Calculations on Rb₆Ge₂O₇ (space group P2₁/c) with r2SCAN yield a convex hull distance ΔE_hull of 0.0 meV/atom, a cohesive energy of 3.98 eV atom⁻¹ and a theoretical density of 4.18 g cm⁻³.

With r²SCAN+rVV10, we obtain for NaPmMgBr₆ (space group P-31c) (remark: 4f levels left out) a convex hull distance ΔE_hull of 38 meV/atom and a theoretical density of 4.06 g cm⁻³.

Calculations on Cs₅SbS₄F₂ (space group Amm2) with r²SCAN+rVV10 yield a convex hull distance ΔE_hull of 73 meV/atom, a cohesive energy of 3.39 eV atom⁻¹, a theoretical density of 3.63 g cm⁻³ and a DFT+SOC formation energy of -1.655 eV atom⁻¹.

With r²SCAN+rVV10, we obtain for FrAmBr₆ (space group R-3m) a convex hull distance ΔE_hull of 134 meV/atom, a theoretical density of 5.30 g cm⁻³ and a DFT+SOC formation energy of -1.385 eV atom⁻¹.

Calculations on Sb₂O₅ (space group Pbam) with r2SCAN yield a convex hull distance ΔE_hull of 65 meV/atom, a cohesive energy of 4.11 eV atom⁻¹, a theoretical density of 6.31 g cm⁻³ and a DFT+SOC formation energy of -1.338 eV atom⁻¹. Experimentally, Sb2O5 (C2/c) has a density of 6.7 g/cm³ and a formation enthalpy of -971.9 kJ/mol (298 K, Barin thermochemical tables). Experimentally, Sb2O5 (cubic) has a cohesive energy of 4.0952 eV per atom (0 K).

With r²SCAN+rVV10, we obtain for BaLaCuTeSe₂ (space group Cmcm) a convex hull distance ΔE_hull of 27 meV/atom, a cohesive energy of 4.82 eV atom⁻¹, a theoretical density of 5.70 g cm⁻³ and a DFT+SOC formation energy of -1.733 eV atom⁻¹.

Calculations on Rb₄KNp₃O₁₂ (space group Im-3m) with r2SCAN yield a convex hull distance ΔE_hull of 0.0 meV/atom, a cohesive energy of 5.25 eV atom⁻¹, a theoretical density of 6.32 g cm⁻³ and a DFT+SOC formation energy of -2.740 eV atom⁻¹.

Calculations on RaTcO₃ (space group P6₃/mmc) with r2SCAN yield a convex hull distance ΔE_hull of 0.0 meV/atom, a cohesive energy of 5.58 eV atom⁻¹, a theoretical density of 8.53 g cm⁻³ and a DFT+SOC formation energy of -2.332 eV atom⁻¹.

Calculations on CuBr₂·4H₂O (space group P2₁/c) with r²SCAN+U+rVV10 yield a convex hull distance ΔE_hull of 0.0 meV/atom and a theoretical density of 2.95 g cm⁻³.

Calculations on apatite-type Ba₅Os₃O₁₅Cl with r2SCAN yield a convex hull distance ΔE_hull of 0.0 meV/atom, a cohesive energy of 5.42 eV atom⁻¹, a theoretical density of 6.24 g cm⁻³ and a DFT+SOC formation energy of -2.155 eV atom⁻¹. As measured, it has a density of 6.29 g/cm³ (apatite).

With r2SCAN, we obtain for Li₁₀Zn₃Ge₄O₁₆ (space group P1) a convex hull distance ΔE_hull of 14 meV/atom, a cohesive energy of 4.52 eV atom⁻¹ and a theoretical density of 3.82 g cm⁻³.

With r2SCAN, we obtain for Li₂NpO₃ (space group Cmmm) a convex hull distance ΔE_hull of 47 meV/atom, a cohesive energy of 5.46 eV atom⁻¹, a theoretical density of 6.61 g cm⁻³ and a DFT+SOC formation energy of -2.812 eV atom⁻¹.

With r²SCAN+U, we obtain for BaNiCo₂F₈ (space group P-1) a convex hull distance ΔE_hull of 107 meV/atom and a theoretical density of 4.56 g cm⁻³.

Calculations on Cs₂CuCdCl₆ (space group I4/mmm) with r²SCAN+U+rVV10 yield a convex hull distance ΔE_hull of 17 meV/atom and a theoretical density of 4.05 g cm⁻³.

Calculations on Na₄BeP₂ (space group R-3m) with r2SCAN yield a convex hull distance ΔE_hull of 9 meV/atom, a cohesive energy of 2.64 eV atom⁻¹ and a theoretical density of 1.66 g cm⁻³.

Calculations on Sm₆US₁₂ (space group R-3) with r²SCAN+rVV10 (remark: 4f levels left out) yield a convex hull distance ΔE_hull of 75 meV/atom and a theoretical density of 5.30 g cm⁻³.